At the DFT-r2SCAN level, CaMg4S5 in C2/m (at 600 K) shows a phonon thermal conductivity in the a direction inside one 100 nm grain of 2.5 W/(m K), an intragranular κ_lat along the b axis (grain size 100 nm) of 2.9 W/(m K) and a c-axis lattice thermal conductivity of a single 100 nm grain of 2.5 W/(m K). At the r2SCAN, for the best-conducting or the mean polarisation level, Al20Si4P15 in Pmma (remark: above a zero of ε1 at 1.25 eV that is too damped to count) shows a lowest plasmon resonance energy (max-conductivity or avg. polarization) of 17.15 eV. According to r2SCAN+rVV10 with HSE06 band edges, a Cd_Te center in Cd3BeTe4 in P-43m (at the defect's most favorable μ limit) has a defect formation energy ΔH_D,q (q = +2, E_F = E_V) of 0.57 eV, a defect formation energy ΔH_D,q (q = +1, E_F = E_V) of 1.36 eV, a defect formation energy ΔH_D,q (q = 0, E_F = E_V) of 2.19 eV, a defect formation energy ΔH_D,q (q = -1, E_F = E_V) of 3.83 eV, a defect formation energy ΔH_D,q (q = -2, E_F = E_V) of 5.80 eV and a defect formation energy ΔH_D,q (q = -3, E_F = E_V) of 8.83 eV. Measurements on LiGaO2 (Pna21) find a volume of 10.75 Å³/atom (diffraction). According to SCAN, beta-LiGaO2 has a volume per atom of 11 Å³ per atom. According to r2SCAN+SOC, NbTe4 in P4/mcc (remark: The undoped crystal's own electrons and holes change the coefficient by 10 μV/K or more up to 10²¹ per cm³ at 300 K, up to 10²¹ at 600 K and up to 10²¹ at 900 K, and the second set's often at heavier doping and lower temperature too. Those values, of which some even have their sign reversed, hang on the overlap, and on giving electrons and holes the same relaxation time. r2SCAN can close a real gap. HSE06 gives these bands no gap) has an intrinsic a-axis thermopower at 300 K of -21 uV/K, an intrinsic a-axis thermopower at 600 K of -40 uV/K, an intrinsic a-axis thermopower at 900 K of -49 uV/K, a thermoelectric power of the undoped crystal parallel to the c axis at 300 K of 0 uV/K, a thermoelectric power of the undoped crystal parallel to the c axis at 600 K of 1 uV/K and a thermoelectric power of the undoped crystal parallel to the c axis at 900 K of 3 uV/K. At the DFT-r2SCAN level, Nb6OsPt in Pm-3 shows a Nb-site V_zz of 9.31 ×10²¹ V/m², a Nb quadrupolar asymmetry parameter η_Q of 0.52, an abs(C_Q) for Nb of 72.0 MHz, a maximum niobium nuclear quadrupole resonance (NQR) frequency of 11.7 MHz, an Os-site V_zz of 0.00 ×10²¹ V/m² and a Pt-site V_zz of 0.00 ×10²¹ V/m². According to optB86b-vdW, TaSe2 in R-3m (remark: with spin-orbit coupling) has an energy above the lowest-energy combination of other phases of 55 meV atom⁻¹. According to MS0, Cu7Al in P-6m2 (remark: doubtful) has a density of states N(E) averaged over approximately E_F ± 0.2 eV of 0.239 states/eV per atom. At the r2SCAN+U level, Ni(SeO3)2 in P21/c shows an elastic tensor component C46 of 9.8 GPa. At the r2SCAN+rVV10 with HSE06 band edges level, F on Se's site in K3NbSe4 in Pnma (site 8d at 0.17 0.57 0.95) (remark: further charges may be stable) shows a trap level E_t − E_v (+/0) of 1.61 eV and a trap depth E_c − E_t (+/0) of 1.04 eV. At the r2SCAN+U level, Tl5Ce2Br12 in C2/m shows a total magnetic moment per atom of 0.2 Bohr magnetons per atom. At the DFT-r2SCAN level, La2Ir3PtGe4 in P-4m2 shows a real part of the relative permittivity at 633 nm of -2.4 and an imaginary part of the dielectric function at 633 nm of 12.